- Ru3As7P5 (P1), under uniaxial strain of +2% in the [010] direction: DFT-HSE06 calculated band gap 1.43 eV
- Na3CrF6 (P21/c): r2SCAN+U calculated band gap 4.23 eV
- 6H-Ba3ZnRu2O9: DFT-HSE06 calculated band gap 2.71 eV
- Tl3CeBr6 (P21/c): DFT-HSE06 calculated band gap 4.34 eV
- ordered Mg0.4Cd0.6Se (I-4m2): r2SCAN+rVV10 calculated band gap 1.78 eV
- PdZrSe2 (P21/c): DFT-HSE06 calculated band gap 0.66 eV
- beta-ZnMoO4(110) slab, thickness t = 7.2 Å: HISS calculated band gap 4.72 eV [expt.: bulk ZnMoO4 (wolframite, P2/c): band gap = 3.22 eV]
- Cd4AsPI2 (I-42m): DFT-HSE06 calculated band gap 1.57 eV
- EuSbO2I (Cmcm): DFT-HSE06 calculated band gap 2.18 eV
- 3R β-CuCNS (R3m), +2% uniaxial strain along [11-20]: DFT-HSE06 calculated band gap 3.42 eV [expt.: unstrained CuCNS (beta, hexagonal (rhombohedral), R3m): band gap = 3.6 eV (powder, UV-visible absorption)]
- TaPd2Ni (P4/mmm), biaxial ε∥ = -2.4%, (001) plane: WC calculated band gap 0.00 eV
- FrPtF6 (R-3m), biaxial ε∥ = +2%, (0001) plane: HSE03 (remark: doubtful: the cell isn't fully relaxed) calculated band gap 0.00 eV
- Nb2W3Mo4 (P-3m1), biaxial ε∥ = -0.5%, (0001) plane: DFT-HSE06 calculated band gap 0.00 eV
- C20H10Cl2N2 (C2/c): DFT-HSE06 calculated band gap 2.34 eV
- NaTlReBr6 (P-31c): DFT-HSE06 calculated band gap 2.45 eV
- In5As3S3 (Pmm2): PBE0 calculated band gap 1.64 eV
- Cs3Al2Bi3 (P21/m): DFT-HSE06 calculated band gap 1.06 eV
- TmAl3C3 (P63/mmc): DFT-HSE06 (remark: 4f levels left out) calculated band gap 0.69 eV
- BiPtTe (P21/m): DFT-HSE06 calculated band gap 0.00 eV [expt.: BiPtTe (pyrite type): band gap = 0 eV (a metal, no gap)]
- CdHgSeTe (R3m): PBE0 calculated band gap 0.95 eV
- Ba3MgTa2O9 (P-3m1): DFT-HSE06 calculated band gap 4.93 eV
- Na2Al2STeSe2 (C2): DFT-PBEsol calculated band gap 2.59 eV
- WRh2Ni (I4/mmm): DFT-r2SCAN calculated band gap 0.00 eV
- akermanite Ca2MgSi2O7: revTPSS calculated band gap 4.63 eV [expt.: optical gap = 7.0 eV (roughly, between 10 K and room temperature, from the excitation spectra of Eu²⁺)]